DFT results

| crystal | symmetry | system | observed | theory | remark | result |
|---|---|---|---|---|---|---|
| ZnTlCsCl4 | #11 | - | - | r2SCAN+rVV10 | - | electron band mass 0.75 m₀ |
| In0.1875Al0.8125As/AlAs on GaAs(001) | - | - | - | HSE06 + SOC | - | conduction band lineup (AlAs measured from In0.1875Al0.8125As) -0.059 eV; valence band lineup (In0.1875Al0.8125As measured from AlAs) 0.182 eV; calculated bandgap of In0.1875Al0.8125As 1.848 eV; calculated bandgap of AlAs 1.971 eV |
| Ni2FeO5B | #55 | - | volume 9.38 Å³/atom (diffraction) | r2SCAN+U | - | V/N 9.4 A^3/atom |
| Rb3As | #194 | p-type carriers | - | HSE06 + SOC | - | absolute Seebeck coefficient S(T = 300 K) at doping level N = 1e+18 cm⁻³ 704 μV/K; absolute Seebeck coefficient S(T = 300 K) at doping level N = 1e+19 cm⁻³ 510 μV/K; absolute Seebeck coefficient S(T = 300 K) at doping level N = 1e+20 cm⁻³ 314 μV/K; absolute Seebeck coefficient S(T = 300 K) at doping level N = 1e+21 cm⁻³ 134 μV/K |
| AlInCu2Te4 | #121 | Mg incorporated on the Cu sublattice (Mg_{Cu}) | - | r2SCAN+rVV10 with HSE06 band edges | further charges may be stable | (+/0) CTL above the VBM 1.17 eV; (+/0) CTL below the CBM 0.02 eV |
| RuO2 | P42/mnm | Br substituting for O, 1 in 16 | - | r2SCAN meta-GGA | - | a-axis lattice constant 4.589 angstrom; unit-cell edge length c 3.143 angstrom; mean dopant-site bond length (CN = 3) 2.298 angstrom; volume change per atom 5.690 % |
| VMg2N3 | #36 | C incorporated on the N sublattice (C_{N}), lattice site 4a (0 0.36 0.13), growth environment most favourable for its incorporation | - | r2SCAN with HSE06 band edges | - | formation energy with the Fermi level at midgap 2.17 eV |
| α-SnSe | #62 | - | SnSe (Fm-3m): volume 27.27 Å³/atom (diffraction) | HSE06+D3 | - | V/N 25.2 A^3/atom |
| (110)-oriented alpha-PbO2-type SnO2 surface | #60 | - | SnO2 (P42/mnm): surface ionisation energy 8.6 eV | r2SCAN+rVV10 | - | surface ionisation energy 7.49 eV |
| BiAgTlBr6 | #163 | - | - | r2SCAN+rVV10 | - | ε″ (interband, 3 eV) 2.8; ε″ (interband, 5 eV) 6.4 |
| Au2LaSr | #123 | - | - | r2SCAN meta-GGA | - | L* (CIELAB colour) 83; CIELAB a* -10; b* (CIELAB color) 36; chroma (C*_ab) 38 |
| AlHg2AgSe4 | #121 | - | - | r2SCAN+rVV10 and r2SCAN | signs depend on the cell's orientation | e14 component of the piezoelectric stress tensor -0.64 C/m2; e36 component of the piezoelectric stress tensor -0.26 C/m2 |
| ordered In0.8Ga0.2 | #2 | - | - | r2SCAN meta-GGA | - | bulk modulus B 41 GPa |
| CaGeN2 | #122 | - | - | TASK | - | calculated energy band gap 4.27 eV |
| ThSnI6 | P-31c | - | - | r2SCAN+rVV10 | - | enthalpy of formation -1.03 eV/atom |
| AgGeSiP3 | #8 | negative charge carriers (e⁻) | - | r2SCAN + SOC | The undoped crystal's own electrons and holes change the coefficient by 10 μV/K or more up to 10²⁰ per cm³ at 300 K, up to 10²⁰ at 600 K and up to 10²⁰ at 900 K, and the second set's often at heavier doping and lower temperature too. Those values hang on the overlap, and on giving electrons and holes the same relaxation time. r2SCAN can close a real gap. HSE06 gives these bands a gap of 0.31 eV | highest power factor normalised by the relaxation time at 300 K 13 ×10¹⁰ W/(m K² s); highest power factor normalised by the relaxation time at 600 K 50 ×10¹⁰ W/(m K² s); highest power factor normalised by the relaxation time at 900 K 91 ×10¹⁰ W/(m K² s) |
| PdPtZn2 | P4/mmm | - | - | r2SCAN meta-GGA | - | average QTAIM atomic volume of Pd 16.5 Å³; average QTAIM atomic volume of Pt 18.3 Å³; average QTAIM atomic volume of Zn 10.6 Å³ |
| Ti4Cu3Li5O12 | #12 | - | - | r2SCAN+U | - | V/N 10.0 A^3/atom |
| P41212 SiO2(001) on P42/nmc ZrO2(001) | - | - | - | r2SCAN+rVV10 with HSE06 band edges | - | valence band lineup (SiO2 measured from ZrO2) -0.535 eV; conduction band lineup (SiO2 measured from ZrO2) 1.33 eV |
| TaAlO4 | #12 | Ti incorporated on the Ta sublattice (Ti_{Ta}) | - | r2SCAN with HSE06 band edges | - | ZPL of the conduction-band-to-defect transition (initial charge state 0) 4.44 eV; d_FC (electron capture, initial charge state 0) 1.32 eV; average phonon energy ⟨ħω⟩ for electron trapping at a defect of charge 0 69 meV; lower-bound Huang-Rhys factor for capture of an electron by the defect with charge 0 19.2; classical electron capture barrier ΔE_b (initial charge 0) 1.84 eV; peak photon energy emitted if electron capture by the 0 charge state is radiative 3.12 eV |
| C7H12ClO6P | #2 | - | - | r2SCAN+rVV10 | - | average Bader charge of C 0.33 e; average Bader charge of H 0.19 e; average Bader charge of P 3.20 e; average Bader charge of O -1.24 e; average Bader charge of Cl -0.27 e |
| ordered Ge0.8Si0.2 | #8 | neutral missing Ge atom (v_{Ge}) (site 2 of 8), 50-atom simulation cell, Ge-rich chemical potentials | - | MACE-MPA-0 (machine-learned potential) | - | E_form 1.92 eV |
| CaLiBO3 | #61 | - | - | diffusion Monte Carlo on cohesion (with LDA's fixed nodes, against r2SCAN) | - | DMC correction to E_coh -0.08 eV/atom |
| Ca2HgNBi | P4/mmm | - | - | HSE06 hybrid DFT | - | enthalpy of formation -0.55 eV/atom |